DFT results

r2SCAN run on La3ScO6 (space group Cmc2_1), calculated at 300 K finished: frequency ω at which the normalized cumulative κL of 100 nm grains reaches 50% = 56 1/cm, frequency ω at which the normalized cumulative κL of 100 nm grains reaches 90% = 229 1/cm
r2SCAN run on InTi4N2S (space group P-6m2) finished: intrinsic resistivity at 300 K = 33 micro-ohm cm
r2SCAN run on güggenite (Cu2MgO3), neutral missing Cu atom, Cu-rich limit finished: formation energy = 2.0 eV
r2SCAN+U run on CaLa2MoO6 (space group P21/c), (001) surface, ending in O over 2 La, from the bulk band edges finished: surface ionization potential = 2.7 eV
r2SCAN run on Sc4BBi2 (space group I4/mmm), (101) face, terminated by half a layer of Sc over Bi finished: surface energy = 1.2 J m⁻²
r2SCAN+rVV10 with HSE06 band edges run on GeBi2Te4 on SnS finished: band offset CBM(GeBi2Te4) − CBM(SnS) = -1.64 eV
PET-OMAD-S (machine-learned potential) run on Sc2CoNiGa10 (space group P4/mmm), neutral Sc vacancy, 28-atom cell, from the pure elements finished: formation energy = 2.4 eV
LDA run on CdI2-type nickel dioxide, substitutional Zn on the Ni site, doped with 5.56% zinc finished: net spin magnetization integrated over the cell = 2 μB, highest spin magnetic moment among all atomic sites = 0.243 μB
r2SCAN run on TiWSiO7 (space group P21) finished: area fraction of the dominant facet family in the Wulff shape = 82 %
r2SCAN+U run on LiVO2 (space group C2/m), calculated at 300 K finished: ω at 50% κph accumulation = 153 1/cm, ω at 90% κph accumulation = 357 1/cm
HSE06 run on MnBr2Cl2 (space group C2/c) finished: theoretical minimum direct energy gap = 0.99 eV
r2SCAN run on TaRu3 (space group Imm2) finished: ħω_p (intraband, unscreened) = 5.87 eV, smallest principal value of unscreened ħω_p = 4.40 eV, lowest plasmon excitation energy = 10.88 eV, localised surface plasmon Q factor (−ε1/ε2) for 633 nm light = 0.01, solar absorptance αs (opaque) = 32 %, visible light transmittance of a 10 nm film = 9 %
r2SCAN+rVV10 run on TiO2(112) [I4_1/amd] with a SrWO4(001) [I4_1/a] overlayer finished: interfacial work of separation = 1.31 J m⁻², shortest nearest-neighbour distance across the interface = 2.19 angstrom, interfacial dipole = -1.26 eV
r2SCAN+rVV10 run on HfS2(0001) [P-3m1] with a Sr3GaN3(0001) [P6_3/m] overlayer finished: interfacial work of separation = 0.58 J m⁻², shortest nearest-neighbour distance across the interface = 3.18 angstrom, interfacial dipole = -1.68 eV
vdW-DF3-opt2 run on LaRhO3 (space group Pnma) finished: cell parameter a = 5.802 angstrom, b lattice parameter = 7.879 angstrom, c lattice constant = 5.467 angstrom; vs measured: a = 5.7, b = 7.897, c = 5.524 Å (294 K, diffraction, on the paper's own axes)
r2SCAN+rVV10 run on Rh(111) [Fm-3m] with a TmAu(110) [Pm-3m] overlayer finished: interfacial work of separation = 3.94 J m⁻², shortest nearest-neighbour distance across the interface = 2.48 angstrom, junction contact potential = -1.57 eV